Cu3FeRh4O9 [P-6m2] was studied in r²SCAN+U, where its volume equals 12 Å³ per atom.
NiPd4Cu5 [No. 123] was studied in DFT (r2SCAN), where its volume equals 13 Å³ per atom.
Within DFT (r2SCAN), Zr4ON3 [No. 65] is found to have a volume of 12 Å³ per atom.
Within DFT-PBEsol, YNi2B2C [No. 139] (under biaxial strain of +2.4% in the (100) plane) is found to have a volume of 11 Å³ per atom.
As measured, C8H7IO (Cc) has a volume of 11.80 Å³/atom (173 K, diffraction). Within r²SCAN+rVV10, C8H7IO [Cc] is found to have a volume of 11 Å³ per atom.
Within DFT-PBEsol, Cu2ZnTiTe4 [No. 39] is found to have a volume of 27 Å³ per atom.
Within DFT (r2SCAN), ZrRh4Zn2Sn [No. 123] is found to have a volume of 15 Å³ per atom.
Ba6SnGeO2 [No. 51] (2/2 superlattice) was studied in SevenNet-l3i5 (machine-learned potential), where its volume equals 33 Å³ per atom.
In the lab, C14H16Cu2N8S4 (P-1) shows a volume of 11.05 Å³/atom (100 K, diffraction). Within rVV10, C14H16Cu2N8S4 [No. 2] is found to have a volume of 11 Å³ per atom.
WPd2 [No. 139] was studied in DFT (r2SCAN), where its volume equals 15 Å³ per atom.
Within r²SCAN+U, Ag4PuF10 [I4/m] is found to have a volume of 14 Å³ per atom.
LiMnCl3 [No. 148] was studied in r²SCAN+U, where its volume equals 21 Å³ per atom.